Calculated properties

NaAg₂US₄ [#119]
functional: r²SCAN
energy above hull: 26 meV/atom
cohesive energy: 4.03 eV/atom
states at Fermi level: 0.08 per eV per atom
unenhanced Sommerfeld coefficient: 1.44 mJ/(mol K²)
density: 6.08 g/cm³
formation energy with spin-orbit coupling: -1.026 eV/atom

Nb₃SeS₃ [#176]
functional: r²SCAN
energy above hull: 38 meV/atom
cohesive energy: 5.58 eV/atom
states at Fermi level: 0.44 per eV per atom
unenhanced Sommerfeld coefficient: 7.28 mJ/(mol K²)
density: 5.24 g/cm³

ZrAgAu [#187]
functional: r²SCAN
energy above hull: 65 meV/atom
cohesive energy: 4.33 eV/atom
states at Fermi level: 0.64 per eV per atom
unenhanced Sommerfeld coefficient: 4.53 mJ/(mol K²)
density: 11.84 g/cm³
formation energy with spin-orbit coupling: -0.356 eV/atom

Ta₂Nb₉ [#12]
functional: r²SCAN
energy above hull: 2 meV/atom
cohesive energy: 6.71 eV/atom
states at Fermi level: 1.39 per eV per atom
unenhanced Sommerfeld coefficient: 36.1 mJ/(mol K²)
density: 10.03 g/cm³
formation energy with spin-orbit coupling: -0.003 eV/atom

La₃BiO [#221]
functional: r²SCAN+rVV10
energy above hull: 98 meV/atom
cohesive energy: 5.33 eV/atom
states at Fermi level: 1.01 per eV per atom
unenhanced Sommerfeld coefficient: 11.90 mJ/(mol K²)
density: 8.29 g/cm³
formation energy with spin-orbit coupling: -1.693 eV/atom

CoRuP [F-43m]
functional: r²SCAN
energy above hull: 90 meV/atom
cohesive energy: 5.20 eV/atom
states at Fermi level: 1.07 per eV per atom
unenhanced Sommerfeld coefficient: 7.53 mJ/(mol K²)
density: 8.35 g/cm³

BaCuInSn₂ [#44]
functional: r²SCAN
energy above hull: 2 meV/atom
cohesive energy: 3.41 eV/atom
states at Fermi level: 0.28 per eV per atom
unenhanced Sommerfeld coefficient: 3.35 mJ/(mol K²)
density: 6.89 g/cm³
formation energy with spin-orbit coupling: -0.443 eV/atom

Ir₂TiAl [#123]
functional: r²SCAN
energy above hull: 56 meV/atom
cohesive energy: 6.65 eV/atom
states at Fermi level: 0.43 per eV per atom
unenhanced Sommerfeld coefficient: 4.04 mJ/(mol K²)
density: 13.45 g/cm³
formation energy with spin-orbit coupling: -1.002 eV/atom

Zn₃In₄ [#191]
functional: r²SCAN
energy above hull: 76 meV/atom
cohesive energy: 1.93 eV/atom
states at Fermi level: 0.34 per eV per atom
unenhanced Sommerfeld coefficient: 5.60 mJ/(mol K²)
density: 7.23 g/cm³

Li5Pt2Si [P-4m2]
functional: r²SCAN
energy above hull: 5 meV/atom
cohesive energy: 3.59 eV/atom
states at Fermi level: 0.27 per eV per atom
unenhanced Sommerfeld coefficient: 5.04 mJ/(mol K²)
density: 7.06 g/cm³
formation energy with spin-orbit coupling: -0.583 eV/atom

TiCuAu₄ [#47]
functional: r²SCAN
energy above hull: 57 meV/atom
cohesive energy: 3.92 eV/atom
states at Fermi level: 0.51 per eV per atom
unenhanced Sommerfeld coefficient: 7.14 mJ/(mol K²)
density: 15.21 g/cm³
formation energy with spin-orbit coupling: -0.228 eV/atom

MgZrIr₂ [#225]
functional: r²SCAN
energy above hull: 0.0 meV/atom
cohesive energy: 6.25 eV/atom
states at Fermi level: 0.08 per eV per atom
unenhanced Sommerfeld coefficient: 0.76 mJ/(mol K²)
density: 12.76 g/cm³
formation energy with spin-orbit coupling: -0.819 eV/atom

Ti₃Sn [#139]
functional: r²SCAN
energy above hull: 27 meV/atom
states at Fermi level: 0.64 per eV per atom
unenhanced Sommerfeld coefficient: 6.08 mJ/(mol K²)
density: 5.99 g/cm³
formation energy with spin-orbit coupling: -0.317 eV/atom
lab value: Ti3Sn (P63/mmc): density = 6 g/cm³

Sc₅TiRu₆ [#71]
functional: r²SCAN
energy above hull: 7 meV/atom
cohesive energy: 5.82 eV/atom
states at Fermi level: 0.66 per eV per atom
unenhanced Sommerfeld coefficient: 18.6 mJ/(mol K²)
density: 7.64 g/cm³

PdTiTe₂ [#14]
functional: r²SCAN+rVV10
energy above hull: 32 meV/atom
cohesive energy: 4.27 eV/atom
states at Fermi level: 0.10 per eV per atom
unenhanced Sommerfeld coefficient: 0.96 mJ/(mol K²)
density: 6.84 g/cm³
formation energy with spin-orbit coupling: -0.671 eV/atom

La2Ag4Ga3Al [P-4m2]
functional: r²SCAN
energy above hull: 60 meV/atom
cohesive energy: 3.56 eV/atom
states at Fermi level: 0.60 per eV per atom
unenhanced Sommerfeld coefficient: 14.1 mJ/(mol K²)
density: 7.42 g/cm³

La₅Ru [#12]
functional: r²SCAN
energy above hull: 95 meV/atom
cohesive energy: 4.43 eV/atom
states at Fermi level: 0.74 per eV per atom
unenhanced Sommerfeld coefficient: 10.44 mJ/(mol K²)
density: 6.64 g/cm³

Ca₂Zn₂Ga₃ [#12]
functional: r²SCAN
energy above hull: 105 meV/atom
cohesive energy: 2.62 eV/atom
states at Fermi level: 0.41 per eV per atom
unenhanced Sommerfeld coefficient: 6.79 mJ/(mol K²)
density: 4.95 g/cm³

Zr₆In₂Al [#189]
functional: r²SCAN
energy above hull: 79 meV/atom
cohesive energy: 5.02 eV/atom
states at Fermi level: 0.95 per eV per atom
unenhanced Sommerfeld coefficient: 20.16 mJ/(mol K²)
density: 6.58 g/cm³

Ca₂PtAg [#225]
functional: r²SCAN
energy above hull: 39 meV/atom
cohesive energy: 3.82 eV/atom
states at Fermi level: 0.53 per eV per atom
unenhanced Sommerfeld coefficient: 5.00 mJ/(mol K²)
density: 7.06 g/cm³
formation energy with spin-orbit coupling: -0.606 eV/atom

CaAu₉Bi₂ [#166]
functional: r²SCAN
energy above hull: 35 meV/atom
cohesive energy: 3.32 eV/atom
states at Fermi level: 0.37 per eV per atom
unenhanced Sommerfeld coefficient: 10.3 mJ/(mol K²)
density: 14.6 g/cm³
formation energy with spin-orbit coupling: -0.183 eV/atom

PdCuSi [#129]
functional: r²SCAN
energy above hull: 103 meV/atom
cohesive energy: 4.49 eV/atom
states at Fermi level: 0.35 per eV per atom
unenhanced Sommerfeld coefficient: 2.43 mJ/(mol K²)
density: 8.22 g/cm³

Hf2Fe12P7 [P-6]
functional: r²SCAN
energy above hull: 8 meV/atom
cohesive energy: 4.93 eV/atom
states at Fermi level: 0.26 per eV per atom
unenhanced Sommerfeld coefficient: 12.8 mJ/(mol K²)
density: 8.48 g/cm³
formation energy with spin-orbit coupling: -0.529 eV/atom

YNi4ZnGa2 [R-3m]
functional: r²SCAN
energy above hull: 92 meV/atom
cohesive energy: 4.13 eV/atom
states at Fermi level: 0.55 per eV per atom
unenhanced Sommerfeld coefficient: 10.40 mJ/(mol K²)
density: 7.74 g/cm³

CsCrPuO₆ [#74]
functional: r²SCAN
energy above hull: 179 meV/atom
cohesive energy: 4.98 eV/atom
states at Fermi level: 0.10 per eV per atom
unenhanced Sommerfeld coefficient: 2.16 mJ/(mol K²)
density: 6.31 g/cm³
formation energy with spin-orbit coupling: -2.336 eV/atom

RhCu4Zn [C2/m]
functional: r²SCAN
energy above hull: 55 meV/atom
cohesive energy: 3.84 eV/atom
states at Fermi level: 0.36 per eV per atom
unenhanced Sommerfeld coefficient: 5.10 mJ/(mol K²)
density: 9.60 g/cm³

Sr₂IrSi [#160]
functional: r²SCAN+rVV10
energy above hull: 17 meV/atom
cohesive energy: 4.66 eV/atom
states at Fermi level: 0.81 per eV per atom
unenhanced Sommerfeld coefficient: 7.68 mJ/(mol K²)
density: 5.30 g/cm³
formation energy with spin-orbit coupling: -0.578 eV/atom

WRuPd [#63]
functional: r²SCAN
energy above hull: 64 meV/atom
cohesive energy: 6.12 eV/atom
states at Fermi level: 0.74 per eV per atom
unenhanced Sommerfeld coefficient: 5.22 mJ/(mol K²)
density: 14.78 g/cm³
formation energy with spin-orbit coupling: 0.009 eV/atom

MnCoSn₄ [#87]
functional: r²SCAN
energy above hull: 136 meV/atom
cohesive energy: 3.43 eV/atom
states at Fermi level: 0.22 per eV per atom
unenhanced Sommerfeld coefficient: 3.06 mJ/(mol K²)
density: 8.06 g/cm³
formation energy with spin-orbit coupling: 0.072 eV/atom

Pd₃Ag₄Au [#71]
functional: r²SCAN
energy above hull: 46 meV/atom
cohesive energy: 3.45 eV/atom
states at Fermi level: 0.30 per eV per atom
unenhanced Sommerfeld coefficient: 5.60 mJ/(mol K²)
density: 11.98 g/cm³
formation energy with spin-orbit coupling: -0.053 eV/atom

dyscrasite (Ag₃Sb) [#25]
functional: r²SCAN
energy above hull: 115 meV/atom
cohesive energy: 2.67 eV/atom
states at Fermi level: 0.28 per eV per atom
unenhanced Sommerfeld coefficient: 2.60 mJ/(mol K²)
density: 9.38 g/cm³
formation energy with spin-orbit coupling: 0.117 eV/atom
lab value: density = 9.75 g/cm³ (dyscrasite, calculated from X-ray cell), formation enthalpy = 1.13 kJ/mol, or 0.002928 eV/atom (powder, EMF of galvanic cells against temperature)

Ag7FeF12 [R-3]
functional: r²SCAN+U
energy above hull: 23 meV/atom
states at Fermi level: 0.26 per eV per atom
unenhanced Sommerfeld coefficient: 12.4 mJ/(mol K²)
density: 5.96 g/cm³